Simulation summary

## Ca3 Cr2 Li4 N6 (C2/m)
r2SCAN results
distance to the convex hull: 3 meV atom⁻¹
cohesive energy: 4.15 eV per atom
N(EF): 0.06 per eV per atom
unrenormalized Sommerfeld coefficient γ0: 2.2 mJ/(mol K²)
crystallographic density Dx: 3.23 g/cm^3

## Hf1 Ir1 Ni2 (P4/mmm)
r2SCAN results
distance to the convex hull: 0.0 meV atom⁻¹
cohesive energy: 6.32 eV per atom
N(EF): 0.65 per eV per atom
unrenormalized Sommerfeld coefficient γ0: 6.16 mJ/(mol K²)
crystallographic density Dx: 14.86 g/cm^3
formation energy with SOC: -0.619 eV per atom

## Er1 Ge1 Pt1 (Pnma)
r2SCAN results
remark: 4f levels left out
distance to the convex hull: 0.0 meV atom⁻¹
N(EF): 0.37 per eV per atom
unrenormalized Sommerfeld coefficient γ0: 2.64 mJ/(mol K²)
crystallographic density Dx: 12.76 g/cm^3
formation energy with SOC: -1.225 eV per atom

## Au2 Si4 Y3 (C2/m)
r2SCAN results
distance to the convex hull: 0.0 meV atom⁻¹
cohesive energy: 5.09 eV per atom
N(EF): 0.37 per eV per atom
unrenormalized Sommerfeld coefficient γ0: 7.92 mJ/(mol K²)
crystallographic density Dx: 7.07 g/cm^3
formation energy with SOC: -0.904 eV per atom

## Er1 La1 Pd1 Te3 (P21/m)
r²SCAN+rVV10 results
remark: 4f levels left out
distance to the convex hull: 5 meV atom⁻¹
N(EF): 0.03 per eV per atom
unrenormalized Sommerfeld coefficient γ0: 0.42 mJ/(mol K²)
crystallographic density Dx: 7.69 g/cm^3
formation energy with SOC: -1.494 eV per atom

## As1 Au5 (P4/mmm)
r2SCAN results
distance to the convex hull: 136 meV atom⁻¹
cohesive energy: 3.21 eV per atom
N(EF): 0.29 per eV per atom
unrenormalized Sommerfeld coefficient γ0: 4.08 mJ/(mol K²)
crystallographic density Dx: 16.41 g/cm^3
formation energy with SOC: 0.127 eV per atom

## K2 O1 Sb2 Sc2 (I4/mmm)
r²SCAN+rVV10 results
distance to the convex hull: 13 meV atom⁻¹
cohesive energy: 4.25 eV per atom
N(EF): 0.016 per eV per atom
unrenormalized Sommerfeld coefficient γ0: 0.28 mJ/(mol K²)
crystallographic density Dx: 3.95 g/cm^3
formation energy with SOC: -1.575 eV per atom

## Ca4Pd2Pt (R-3m)
r2SCAN results
distance to the convex hull: 53 meV atom⁻¹
cohesive energy: 3.86 eV per atom
N(EF): 0.49 per eV per atom
unrenormalized Sommerfeld coefficient γ0: 8.12 mJ/(mol K²)
crystallographic density Dx: 5.50 g/cm^3
formation energy with SOC: -0.665 eV per atom

## inverse perovskite Ca3TlN
r2SCAN results
distance to the convex hull: 27 meV atom⁻¹
cohesive energy: 3.39 eV per atom
N(EF): 0.55 per eV per atom
unrenormalized Sommerfeld coefficient γ0: 6.50 mJ/(mol K²)
crystallographic density Dx: 4.73 g/cm^3
formation energy with SOC: -0.803 eV per atom

## La2AgAu4Zn3 (P-4m2)
r2SCAN results
distance to the convex hull: 45 meV atom⁻¹
cohesive energy: 3.44 eV per atom
N(EF): 0.58 per eV per atom
unrenormalized Sommerfeld coefficient γ0: 13.6 mJ/(mol K²)
crystallographic density Dx: 10.78 g/cm^3
formation energy with SOC: -0.575 eV per atom

## In2 Sc1 Zn1 (P4/mmm)
r2SCAN results
distance to the convex hull: 0.0 meV atom⁻¹
cohesive energy: 2.96 eV per atom
N(EF): 0.32 per eV per atom
unrenormalized Sommerfeld coefficient γ0: 2.96 mJ/(mol K²)
crystallographic density Dx: 6.97 g/cm^3

## Mn1 Ru5 V2 (I4/mmm)
r2SCAN results
distance to the convex hull: 158 meV atom⁻¹
cohesive energy: 5.60 eV per atom
N(EF): 1.16 per eV per atom
unrenormalized Sommerfeld coefficient γ0: 21.76 mJ/(mol K²)
crystallographic density Dx: 10.23 g/cm^3

## CaNi4In6 (I-42m)
r2SCAN results
distance to the convex hull: 20 meV atom⁻¹
cohesive energy: 3.49 eV per atom
N(EF): 0.50 per eV per atom
unrenormalized Sommerfeld coefficient γ0: 12.9 mJ/(mol K²)
crystallographic density Dx: 7.57 g/cm^3

## Y3FeAl3Sn2 (P-62m)
r2SCAN results
distance to the convex hull: 64 meV atom⁻¹
cohesive energy: 4.40 eV per atom
N(EF): 0.19 per eV per atom
unrenormalized Sommerfeld coefficient γ0: 3.96 mJ/(mol K²)
crystallographic density Dx: 5.44 g/cm^3
formation energy with SOC: -0.583 eV per atom

## Mg3HfZr12 (P4/mmm)
r2SCAN results
distance to the convex hull: 57 meV atom⁻¹
cohesive energy: 4.94 eV per atom
N(EF): 1.06 per eV per atom
unrenormalized Sommerfeld coefficient γ0: 39.8 mJ/(mol K²)
crystallographic density Dx: 6.16 g/cm^3
formation energy with SOC: 0.042 eV per atom

## Ag2 Mg1 Sr8 (C2/m)
r2SCAN results
distance to the convex hull: 66 meV atom⁻¹
cohesive energy: 2.04 eV per atom
N(EF): 0.83 per eV per atom
unrenormalized Sommerfeld coefficient γ0: 21.6 mJ/(mol K²)
crystallographic density Dx: 3.30 g/cm^3

## Cr3 P4 Pt1 (Pm)
r2SCAN results
distance to the convex hull: 122 meV atom⁻¹
cohesive energy: 4.21 eV per atom
N(EF): 0.41 per eV per atom
unrenormalized Sommerfeld coefficient γ0: 7.68 mJ/(mol K²)
crystallographic density Dx: 7.06 g/cm^3
formation energy with SOC: -0.493 eV per atom

## Au5 Ga1 (P21/m)
r2SCAN results
distance to the convex hull: 43 meV atom⁻¹
cohesive energy: 3.36 eV per atom
N(EF): 0.25 per eV per atom
unrenormalized Sommerfeld coefficient γ0: 3.54 mJ/(mol K²)
crystallographic density Dx: 16.66 g/cm^3
formation energy with SOC: -0.035 eV per atom

## Ca1 Ni4 Si2 (P42/mnm)
r2SCAN results
distance to the convex hull: 41 meV atom⁻¹
cohesive energy: 4.80 eV per atom
N(EF): 0.51 per eV per atom
unrenormalized Sommerfeld coefficient γ0: 8.40 mJ/(mol K²)
crystallographic density Dx: 5.95 g/cm^3

## BaAg4As3 (P4/mmm)
r2SCAN results
distance to the convex hull: 57 meV atom⁻¹
cohesive energy: 3.10 eV per atom
N(EF): 0.27 per eV per atom
unrenormalized Sommerfeld coefficient γ0: 5.20 mJ/(mol K²)
crystallographic density Dx: 7.40 g/cm^3

## MgHf2Pd3 (P4/mmm)
r2SCAN results
distance to the convex hull: 40 meV atom⁻¹
cohesive energy: 5.12 eV per atom
N(EF): 0.66 per eV per atom
unrenormalized Sommerfeld coefficient γ0: 9.30 mJ/(mol K²)
crystallographic density Dx: 11 g/cm^3
formation energy with SOC: -0.663 eV per atom

## Cr1 Fe1 Pd6 (P4/mmm)
r2SCAN results
distance to the convex hull: 16 meV atom⁻¹
cohesive energy: 4.24 eV per atom
N(EF): 0.93 per eV per atom
unrenormalized Sommerfeld coefficient γ0: 17.52 mJ/(mol K²)
crystallographic density Dx: 10.61 g/cm^3

## Mn3Si (Pm-3n)
r2SCAN results
distance to the convex hull: 111 meV atom⁻¹
cohesive energy: 3.76 eV per atom
N(EF): 0.64 per eV per atom
unrenormalized Sommerfeld coefficient γ0: 6.08 mJ/(mol K²)
crystallographic density Dx: 6.29 g/cm^3
expt.: Mn3Si (Fm-3m): Sommerfeld coefficient = 68.8 mJ/(mol K²) (roughly, at low temperatures, from the heat capacity, on a polycrystal); Mn3Si (β): density = 6.6 g/cm³ (phase stable above 600°, X-ray)

## Ba1 S2 Y1 (R-3m)
r²SCAN+rVV10 results
distance to the convex hull: 7 meV atom⁻¹
cohesive energy: 5.55 eV per atom
N(EF): 0.36 per eV per atom
unrenormalized Sommerfeld coefficient γ0: 3.44 mJ/(mol K²)
crystallographic density Dx: 4.71 g/cm^3